DFT results

Y2PdTe [R-3m]
functional: r2SCAN+rVV10
computed VBM–CBM gap: 0.00 eV

HfAgZn intermetallic, (11-20)-oriented slab, about 9 Å thick, with Mg for the outermost Ag
functional: DFT-PBEsol
computed VBM–CBM gap: 0.00 eV

Pd8Sb2P [C2/m]
functional: DFT (r2SCAN)
computed VBM–CBM gap: 0.00 eV

monoclinic strontium lead telluride SrPb2Te3 [C2/m]
functional: HSE12s
computed VBM–CBM gap: 1.70 eV

monoclinic Ga2AlAsSeS2 [Cm]
functional: DFT-PBEsol
computed VBM–CBM gap: 0.28 eV

tetragonal tin platinum sulfide SnPtS4 [P-4m2]
functional: TPSS
computed VBM–CBM gap: 1.48 eV

tetragonal Sr3ScZn4 intermetallic [P4/mmm]
functional: DFT (r2SCAN)
computed VBM–CBM gap: 0.00 eV

PrNiIn [P-62m]
functional: DFT (r2SCAN)
remark: 4f levels left out
computed VBM–CBM gap: 0.00 eV

monoclinic AgSeO4 [C2/c]
functional: DFT (r2SCAN)
computed VBM–CBM gap: 0.60 eV

cubic barium manganese zirconium oxide Ba2MnZrO6 [Fm-3m]
functional: hybrid DFT (HSE06)
computed VBM–CBM gap: 3.48 eV

trigonal bismuth nickel plutonium oxide BiNiPuO6 [P-31c]
functional: hybrid DFT (HSE06)
computed VBM–CBM gap: 1.93 eV

monoclinic In2AlPAs2 [Pm]
functional: DFT-PBEsol
computed VBM–CBM gap: 0.41 eV

monoclinic La4PtN2Te2 [C2/m]
functional: hybrid DFT (HSE06)
computed VBM–CBM gap: 1.32 eV

tetragonal Co4Pd5 intermetallic [I4/mmm]
functional: DFT-PBEsol
computed VBM–CBM gap: 0.00 eV

cubic BaSnO3 [Pm-3m]
functional: hybrid DFT (HSE06)
computed VBM–CBM gap: 2.51 eV
experiment: band gap 3.2 eV (perovskite)

trigonal silver aluminum sulfide AgAlS2 [P3m1], +3% biaxial strain in the (0001) plane
functional: hybrid DFT (HSE06)
computed VBM–CBM gap: 2.83 eV
experiment: unstrained AgAlS2 (I-42d): band gap 3.13 eV (single crystal, room-temperature gap)

tetragonal GaSbO4 [I4_1/a]
functional: hybrid DFT (HSE06)
computed VBM–CBM gap: 2.69 eV

Cs2CaPuBr6 [Fm-3m]
functional: hybrid DFT (HSE06)
computed VBM–CBM gap: 1.46 eV

orthorhombic cesium cobalt americium sulfide CsCoAmS3 [Cmcm]
functional: hybrid DFT (HSE06)
computed VBM–CBM gap: 0.61 eV

V3PO7, (11-20)-oriented slab, about 8 Å thick (on the ordered crystal's own axes), with Mn for the outermost V
functional: PBEsol+U
computed VBM–CBM gap: 0.79 eV

Hf4RhPd [Cmmm]
functional: DFT (r2SCAN)
computed VBM–CBM gap: 0.00 eV

hexagonal KHg2O2I [P6_222]
functional: hybrid DFT (HSE06)
computed VBM–CBM gap: 2.90 eV

orthorhombic FeSi2
functional: PBEsol+SOC
computed VBM–CBM gap: 0.68 eV
experiment: band gap 0.89 eV (β, direct, optical absorption)

triclinic Tb2Cu(SO4)2(TeO3)2 [P-1]
functional: hybrid DFT (HSE06)
remark: 4f levels left out
computed VBM–CBM gap: 4.34 eV